Simulation summary

We ran r2SCAN on the (001) surface plane of ZnTlRbSiTe4 [C2/c, monoclinic] and found that its surface energy is 0.1 J m⁻².

We ran r²SCAN with HSE06 band edges on a Co-on-Mg substitution in Nb2MgBa3O9 [P-3m1, trigonal] (remark: further charges may be stable) and found that its unpaired-electron count n_unp at a net charge of +3 is 2, its unpaired-electron count n_unp at a net charge of +2 is 3, its unpaired-electron count n_unp at a net charge of +1 is 4, its unpaired-electron count n_unp at a net charge of 0 is 3 and its unpaired-electron count n_unp at a net charge of -1 is 2.

When ZnMn3O13P3 [P21/m, monoclinic] is calculated with r²SCAN+U, the me*[010] is 0.45 m_e and the electron effective mass me* at 12° from c is 44 m_e.

We ran r²SCAN+rVV10 on Y2CaSe4 [P2/m, monoclinic] and found that its 11 component of the elastic stiffness tensor in Voigt notation is 102 GPa, its 12 component of the elastic stiffness tensor in Voigt notation is 24.2 GPa, its 13 component of the elastic stiffness tensor in Voigt notation is 29.4 GPa, its 22 component of the elastic stiffness tensor in Voigt notation is 102 GPa, its 23 component of the elastic stiffness tensor in Voigt notation is 24.2 GPa and its 33 component of the elastic stiffness tensor in Voigt notation is 68.7 GPa.

We ran r²SCAN with HSE06 band edges on interstitial O in ordered Mg0.75Zn0.25O [Cm, monoclinic] and found that its ZPL (h⁺ capture at q = -1) is 2.94 eV, its Franck-Condon shift dFC for capture of a hole by a center of charge -1 is 1.94 eV, its peak emission energy Eem for hole capture at charge -1 (if radiative) is 1.00 eV and its PL FWHM (300 K, hole capture, initial charge -1) is 0.77 eV.

When face-centered cubic Zn is calculated with r2SCAN, the V/N is 14 Å^3/atom. In the lab, Zn (P63/mmc) shows a volume of 15.21 Å³/atom (diffraction).

When Mn6Mo2P3 [Pmmn, orthorhombic] is calculated with r2SCAN, the density of states at the Fermi level is 0.58 per eV per atom.

When SnS [P-1, triclinic] is calculated with HSE06 + SOC, the intrinsic Seebeck coefficient at 600 K is -197 uV/K and the intrinsic Seebeck coefficient at 900 K is -188 uV/K.

When a vacant Zn site in kesterite SnZnCu2Se4 (in the growth environment that most promotes this defect) is calculated with r²SCAN with HSE06 band edges (remark: further charges may be stable), the ΔEf(q = 0) with the Fermi energy at the VBM is 1.73 eV, the ΔEf(q = -1) with the Fermi energy at the VBM is 1.76 eV and the ΔEf(q = -2) with the Fermi energy at the VBM is 1.87 eV.

We ran vdW-DF on a Ca-on-Mg substitution (next to 10 Mg and 2 Ni) in NiMg5 [P-62m, hexagonal] (1/30 substitution) (remark: doubtful: it includes the strain energy of another functional's geometry) and found that its ΔE_sub is 0.5 eV.

When Nb2Mg3O8 [P2/c, monoclinic] is calculated with PBE0, the optical dielectric constant is 3.68, the lowest optical phonon frequency ω_opt(Γ) is 57 1/cm and the highest optical phonon frequency for q → 0 including the nonanalytic term is 846 1/cm.

We ran r2SCAN on InAg2Ac2 [Cmmm, orthorhombic] and found that its interband ε2 at 3 eV is 9.0 and its interband ε2 at 5 eV is 4.5.

We ran r2SCAN on Sc5CuS8 [F-43m, cubic] and found that its electron Fröhlich coupling constant is 1.02, its polaron binding energy E_pol (electron) is 46 meV, its m*_pol (electron) is 0.82 m_e, its Fröhlich coupling constant α for holes is 1.83, its binding energy of the hole polaron is 84 meV and its polaron-renormalized hole effective mass is 3.8 m_e.

When rhombohedral Sb2Se3 is calculated with r²SCAN+rVV10, the dNN(Sb–Se) is 2.79 Å.

We ran r2SCAN on the (100) surface of Mg3NbFeCo [F-43m] and found that its surface energy is 1.4 J m⁻².

When amorphous Ta39Al37Zr24 oxide is calculated with r²SCAN+rVV10 (remark: a learned potential made the glass), the material density is 5.94 g/cm3.

We ran r²SCAN+rVV10 on CsRb2TeF [P4/mmm] and found that its effective mass of conduction electrons within the a–b plane is 0.39 m_e and its conduction-band effective mass along c is 0.21 m_e.

When Ag4PdCa5 [P4/mmm, tetragonal] is calculated with PET-OMAD-S (machine-learned potential), the bulk modulus B0 is 44 GPa.

We ran rev-vdW-DF2 on Co2Na7O6 [C2/c, monoclinic] and found that its V/N is 14 Å^3/atom. Measurements on Co2Na7O6 (C2/c) find a volume of 14.47 Å³/atom (diffraction).

We ran r²SCAN+U on VIn2O5 [Cmcm, orthorhombic] and found that its critical temperature for antiferromagnetic order is 7.2 K, its mean-field critical temperature is 9.7 K, its Curie–Weiss temperature is 3.2 K, its energy width of the spin-wave spectrum is 7.2 meV, its spin-wave velocity vsw (maximum) is 1.6 km s⁻¹ and its min. magnon speed is 1.1 km s⁻¹.

When Al2AgV [P4/mmm, tetragonal] is calculated with AM05 (remark: doubtful), the average electron speed at the Fermi level is 3.776 10⁵ m/s.

We ran r2SCAN on Ni8Mg3Y [R3m, rhombohedral] and found that its 11 component of the elastic stiffness tensor in Voigt notation is 225 GPa, its 12 component of the elastic stiffness tensor in Voigt notation is 95.2 GPa, its 13 component of the elastic stiffness tensor in Voigt notation is 87.7 GPa, its 33 component of the elastic stiffness tensor in Voigt notation is 225 GPa, its 44 component of the elastic stiffness tensor in Voigt notation is 58.9 GPa and its 14 component of the elastic stiffness tensor in Voigt notation is -10.8 GPa.

When PdPt5Nb4 [P4/mmm, tetragonal] is calculated with MS1 (remark: doubtful: it includes the strain energy of another functional's geometry), the ΔEf is -0.7 eV per atom.

We ran SOGGA11-X on γ-GaSe [R3m, rhombohedral] and found that its theoretical bandgap is 3.4 eV. Measurements on it find a band gap of 2.1 eV (Photoluminescence).

When Rb4Ca3F10 [I4/mmm] is calculated with r2SCAN, the V/N is 18 Å^3/atom.

We ran r2SCAN on TiCu3Se4 [P-43m, cubic] and found that its mean Bader effective charge QB of Cu is 0.39 e, its mean Bader effective charge QB of Ti is 1.58 e and its mean Bader effective charge QB of Se is -0.69 e.

When Bi2SrO4 [R-3m, rhombohedral] is calculated with G0W0+BSE, the Eb (lowest direct exciton) is 0.662 eV, the lowest bright exciton energy is 3.307 eV and the 589 nm refractive index with excitonic contributions included is 2.385.

We ran r²SCAN+rVV10 on Rh(111) [Fm-3m] grown on Nb2Se3(10-1) [P21/m] and found that its W_sep is 1.82 J m⁻², its d_min (film–substrate) is 2.38 Å and its contact potential difference is 0.390 eV.

When Ga2Ti4VTa [I4/mmm, tetragonal] (+2% isotropic strain within the (001) plane) is calculated with PBEsol, the softest optical mode frequency at q = 0 (negative if unstable) is 60.99 1/cm.

We ran r²SCAN with HSE06 band edges on a Hf3Si2 contact to InGaAs2(001) (remark: this method failed a lab check: a barrier's change between two contacts on one III–V crystal; this method failed a lab check: a barrier's change between two nitrides or other such compounds on Si or Ge) and found that its Schottky barrier height for electrons is -0.13 eV and its Schottky barrier height for holes is 0.65 eV.

We ran r²SCAN+rVV10 on C22H28Br2N4O2PdS2 [P-1, triclinic] and found that its principal component of the electric field gradient at the oxygen site is -15.3 ×10²¹ V/m², its quadrupole asymmetry parameter for oxygen is 0.11, its size of the O NMR quadrupolar coupling CQ is 9.49 MHz, its highest NQR transition frequency for O is 2.84 MHz, its principal component of the electric field gradient at the sulfur site is 18.4 ×10²¹ V/m² and its quadrupole asymmetry parameter for sulfur is 0.30.

We ran r²SCAN+rVV10 on RhCs2Br4F2 [I4/mmm, tetragonal] and found that its theoretical Eg^dir is 0.26 eV.